Computed values

Task: estimate the r²SCAN result for Pt8As in I4/mmm.
Answer: shear modulus G 49.3 GPa, E 139 GPa, Poisson's ratio ν 0.41, crystal density 19.6 g/cm³, bulk modulus −V(∂P/∂V) 247 GPa and universal anisotropy factor AU 0.85

Task: estimate the r²SCAN result for La2GeWO8 in I-4.
Answer: n (E ⊥ c) 2.047 and n (E ∥ c) 2.013

Q: What does r²SCAN give for the (010) facet of Sn2Si5C in Cm (7.7 Å film)?
A: The average distance from each atom to its closest neighbor is 2.154 angstrom, the separation of the film's two opposite outermost atomic planes is 6.816 angstrom and the shortest interatomic distance d_min is 1.773 angstrom.

Task: estimate the r²SCAN result for Zr36Cd15In3N19 in P-6m2.
Answer: formation energy from the elements -1.09 eV per atom

Task: estimate the r²SCAN result for NiTi2P2 in P6_3/mmc.
Answer: number of 3d electrons per titanium atom in filled states 3.0, barycentre of the filled part of the Ti 3d band referenced to the Fermi energy -2.67 eV, number of 3d electrons per nickel atom in filled states 8.8, barycentre of the filled part of the Ni 3d band referenced to the Fermi energy -2.88 eV, number of 3p electrons per phosphorus atom in filled states 3.9 and barycentre of the filled part of the P 3p band referenced to the Fermi energy -4.70 eV

Task: estimate the r²SCAN result for Sc4SbTe2Se in P2/m.
Answer: interband part of Im ε(ω) at a photon energy of 3 eV 7.6 and interband part of Im ε(ω) at a photon energy of 5 eV 7.5

Task: estimate the r2SCAN+rVV10 with HSE06 band edges result for interstitial S in Ag3VSe3S in R3m.
Answer: (0/1-) charge transition level above the VBM 0.83 eV and (0/1-) charge transition level below the CBM 0.72 eV

Task: estimate the r2SCAN and HSE06 result for SnCuGd3S7 in P6_3.
Answer: maximum squared thickness-shear coupling factor 9.7 %, maximum e31,f of a clamped film 0.81 C/m² and maximum thin-film energy harvesting figure of merit 4.6 GPa

Q: What does r²SCAN give for ordered TaSi0.5Ge0.5 in Cmmm?
A: The density of states within about 0.2 eV of the Fermi energy is 0.398 states/eV per atom and the Fermi-surface average of vF is 7.822 10⁵ m/s.

Task: estimate the r²SCAN result for Pd4NiSr2As3 in P-4m2.
Answer: unscreened plasma frequency 3.35 eV, rms electron group velocity at EF 3.83 ×10⁵ m/s, ρλ 18.0 ×10⁻¹⁶ Ω m², ħω_p,min 2.26 eV, max. plasma freq. 3.77 eV and product of resistivity and electron mean free path along the most favourable axis 14.7 ×10⁻¹⁶ Ω m²

Task: estimate the r²SCAN result for ordered Mg0.2Zn0.8Pt3 in P4/mmm.
Answer: average partial charge on magnesium by Bader partitioning 1.66 e, average partial charge on platinum by Bader partitioning -0.33 e and average partial charge on zinc by Bader partitioning 0.81 e

Task: estimate the r²SCAN result for SrCa2RhO6 in P21/c.
Answer: elastic stiffness C11 186 GPa, elastic stiffness C12 87.5 GPa, elastic stiffness C13 69.1 GPa, elastic stiffness C22 210 GPa, elastic stiffness C23 50.2 GPa and elastic stiffness C33 159 GPa

Task: estimate the PET-OMAD-S (machine-learned potential) result for PbSi6C7 in I-4m2.
Answer: arithmetic mean of the Voigt and Reuss shear moduli 151.2 GPa, Hill Young's modulus EH 359.7 GPa, elastic tensor component C11 430.8 GPa, elastic tensor component C12 30.36 GPa, elastic tensor component C13 121.8 GPa and elastic tensor component C33 330.2 GPa

Q: What does r²SCAN give for alpha-W2GdKO8?
A: The magnetisation μ0M is 0.51 T.

Task: estimate the r2SCAN+rVV10 with HSE06 band edges result for R-3m NaInS2(10-14) on R-3m TlBiS2(01-12).
Answer: valence band offset of NaInS2 with respect to TlBiS2 -1.40 eV

Q: What does PET-OMAD-S (machine-learned potential) give for the (110) facet of Ag4HfMg5 in P4/mmm (6.7 Å film)?
A: The surface energy per unit area is 1.00 J/m².

Q: What does r2SCAN+rVV10 give for Pu3RbI8 in R-3m?
A: The barycentre of the filled part of the I 5p band referenced to the Fermi energy is -3.90 eV.

As measured, unstrained Ca2SiO4 (P21/c) has a volume of 14.02 Å³/atom (298 K, diffraction).
Q: What does HSE give for K2NiF4-type Ca2SiO4 in I4/mmm (+2% biaxial strain in the (100) plane)?
A: The volume per atom is 10.9 Å3/atom.

Task: estimate the r2SCAN+rVV10 with HSE06 band edges result for a sulfur-site vacancy in Bi3SbS6 in P2_1/m (site 2e at 0.75 0.25 0.2, in the growth that favours it most) (remark: further charges may be stable).
Answer: defect formation energy E^f for a mid-gap Fermi level 0.15 eV

Q: What does r²SCAN give for the (010) facet of Sn3Ca3Sr4N2 in Cmmm (top layer Sn, then Sr)?
A: The surface relaxation Δz of the outer Sn atoms (relative to the slab center, outward positive) is -0.59 angstrom.

Task: estimate the r²SCAN result for the O-terminated diamond (110)–Zr2Cu interface.
Answer: γ_int -3.27 J/m²

Q: What does r2SCAN+rVV10 give for Ba2Te3O8 in C2/c?
A: The bulk/shear modulus ratio is 2.15, the longitudinal sound velocity is 2.43 km s⁻¹, the vt is 1.30 km s⁻¹, the average sound speed v_avg is 1.45 km s⁻¹, the Debye temperature (ΘD) is 150 K and the glass limit of κ_lat is 0.33 W/(m K).

Q: What does r2SCAN, intrinsic part, bands filled at 300 K give for Ta4AlTe8 in F-43m (remark: without its moments)?
A: The SHC for spin along the spin-current direction (r2SCAN) is 0 ħ/e S/cm and the r2SCAN SHC is 55 ħ/e S/cm.

Q: What does PBEsol+DMFT give for Ti3Te4 in C2/m (at 4.5 GPa)?
A: The calculated band gap Eg is 0.00 eV.

Task: estimate the HSE result for SnAu2Ca3 in P4/mmm.
Answer: calculated band gap Eg 0.00 eV

Task: estimate the optB88-vdW result for VSe2 in P63/mmc (remark: the magnetic order is undecided).
Answer: maximum atomic magnetic moment μ_max 0.85 μ_B, magnetisation μ0M 0.00 T, absolute value of the spin polarization at EF 0.00 % and magnetic energy difference ΔE = E_other − EFM (lowest-energy other order) 0.0 meV per magnetic atom

Task: estimate the GGA-PBEsol result for CoCd6 in R-3 (remark: doubtful).
Answer: spin polarisation near the Fermi level -51.05 %

Task: estimate the r²SCAN result for the (110) facet of Ga4Cr in Im-3m (top layer 2 Ga, then CrGa2 and, on the other side, top layer CrGa2, then 2 Ga).
Answer: average surface energy 1.65 J/m² and isotropic part of the mean tensile surface stress -0.1 N/m

Q: What does GGA-PBEsol give for hexagonal SnFe?
A: The current-weighted electron mean free path at room temperature is 5.3 nm and the conductivity spin polarization (σ_maj − σ_min)/(σ_maj + σ_min) is 24 %.

Q: What does r2SCAN+rVV10 give for Mg4N2Se in Cmcm?
A: The calculated band gap Eg is 1.51 eV.

Q: What does GFN1-xTB (tight binding) give for ScB3N4 in Amm2?
A: The volume per atom is 7.3 Å3/atom.

Task: estimate the PET-MAD-S 1.6 (machine-learned potential) result for NbInMg4O8 in F-43m.
Answer: arithmetic mean of the Voigt and Reuss shear moduli 64.12 GPa, Hill Young's modulus EH 166.1 GPa, elastic tensor component C11 188.3 GPa, elastic tensor component C12 108.5 GPa, elastic tensor component C44 88.12 GPa and Poisson's ratio (Voigt–Reuss–Hill average) 0.295